Calculated properties

1. CrAg in P4/mmm, tetragonal, spin-paired calculation: r2SCAN atomic volume 14.3 Å³ per atom
2. Ag2AuIn in P3m1, trigonal: TPSS atomic volume 18.6 Å³ per atom
3. HgS in P42/mnm: r2SCAN atomic volume 27.5 Å³ per atom; vs measured: HgS (F-43m): volume 25.05 Å³/atom (diffraction)
4. Ca2Pd4GeSi3 in P-4m2, tetragonal: r2SCAN atomic volume 17.8 Å³ per atom
5. HgMg3Te4 in Amm2, orthorhombic: HSE06 atomic volume 34.1 Å³ per atom
6. Ag2AuAl in I4/mmm, tetragonal: r2SCAN atomic volume 16.6 Å³ per atom
7. Cs3Rb2InCl6 in C2/m, monoclinic: r²SCAN+rVV10 atomic volume 37.5 Å³ per atom
8. hexagonal MnPtGa in P63/mmc: AM05 atomic volume 14.3 Å³ per atom; vs measured: volume 15.08 Å³/atom (diffraction)
9. BaSrAg in I4mm, tetragonal: r2SCAN atomic volume 40.8 Å³ per atom
10. C10H14O4Pd in P2_1/c, monoclinic: r²SCAN+rVV10 atomic volume 8.8 Å³ per atom
11. Sc4Rh2Ga in R-3m, rhombohedral: r2SCAN atomic volume 19.1 Å³ per atom
12. CaZn2As2 in P-3m1, trigonal, (0001) biaxial strain, ε = -1%: PET-OMAD-S (machine-learned potential) atomic volume 20.1 Å³ per atom; vs measured: unstrained CaZn2As2 (P-3m1): volume 21.03 Å³/atom (diffraction)
13. alpha-La2S3: revPBE atomic volume 25.8 Å³ per atom; vs measured: volume 25.78 Å³/atom (diffraction)
14. Cd3Zn2S3Te2 in I-4m2: PBEsol atomic volume 25.9 Å³ per atom
15. monoclinic ZrO2 in P21/c: r²SCAN+rVV10 atomic volume 11.7 Å³ per atom; vs measured: volume 11.88 Å³/atom (diffraction)
16. Zn4Se3S in R3m, rhombohedral: r2SCAN atomic volume 21.9 Å³ per atom